First-principles data

| Compound | Symmetry | Case | Theory | Result | expt. |
|---|---|---|---|---|---|
| YbNiO₃ | P2₁/c, monoclinic | - | r²SCAN+U | V/N 10.4 Å3/atom | volume = 10.35 Å³/atom (diffraction) |
| BaCr₂RuO₆ | P312, trigonal | - | r²SCAN+U | density 5.63 g/cc; energy above the convex hull of competing phases 334 meV per atom | - |
| Nb₄Ru₃PtSi₈ | I-42m, tetragonal | - | N12 | density of states N(E) averaged over approximately EF ± 0.4 eV 0.616 states/eV per atom | - |
| BaCoNiP₂ | I-4m2, tetragonal | - | SevenNet-l3i5 (machine-learned potential) | frequency of the lowest Γ-point optical mode (negative values denote imaginary frequencies) 74.02 1/cm | - |
| V₁₀InGa | C2/m, monoclinic | +1% biaxial strain in the (100) plane | DFT (PBEsol) | frequency of the lowest Γ-point optical mode (negative values denote imaginary frequencies) 68.43 1/cm | - |
| distrontium copper trioxide (Sr₂CuO₃) | Immm, orthorhombic | - | PET-MAD-S 1.6 (machine-learned potential) | V/N 14.5 Å3/atom | volume = 14.54 Å³/atom (diffraction) |
| YIrC | P42/mmc | - | DFT (r2SCAN) | shear modulus 64.1 GPa; Young modulus 168 GPa; lateral contraction ratio ν 0.31; density 9.81 g/cc; bulk modulus B 120 GPa; Ranganathan–Ostoja-Starzewski anisotropy index 3.6 | - |
| Li13Mg3Pd5Ge5Te3 | R3m | - | r²SCAN+rVV10 | polarised reflectance contrast ΔR at 633 nm 12 points; CIELAB a* − b* 50 | - |